Q: What does GAM give for Sn replacing Zr in ZrGe₂N₄ (Cc, monoclinic) (1 out of 4)?
A: The calculated widest band gap in the vicinity of the Fermi level is 1.479 eV and the calculated E_gap (HOMO-LUMO) is 1.479 eV.

Q: What does LDA give for Se replacing As (site 5 of 6) in Ga₄PAs₃ (Pm, monoclinic) (1 out of 12)?
A: The calculated widest band gap in the vicinity of the Fermi level is 0.355 eV and the calculated E_gap (HOMO-LUMO) is 0.000 eV.
As measured, Ga4PAs3 (alloy, F-43m) has a band gap of 1.72 eV (film, photoluminescence).

Task: estimate the HSE06 result for Fe substituting for Pt (site 2 of 2) in a sheet of HfPt3Se8 (1 in 9) (remark: doubtful: the moment doesn't fit the electron count, so bands are partly filled on this k-mesh).
Answer: calculated widest band gap in the vicinity of the Fermi level 1.057 eV, calculated E_gap (HOMO-LUMO) 0.000 eV, cell spin magnetic moment 1.377 μB and maximum site-projected spin moment 1.322 μB

Q: What does HSE06 give for Cl replacing F in RaFAt (P4/nmm, tetragonal) (1 out of 8)?
A: The calculated widest band gap in the vicinity of the Fermi level is 3.942 eV and the calculated E_gap (HOMO-LUMO) is 3.942 eV.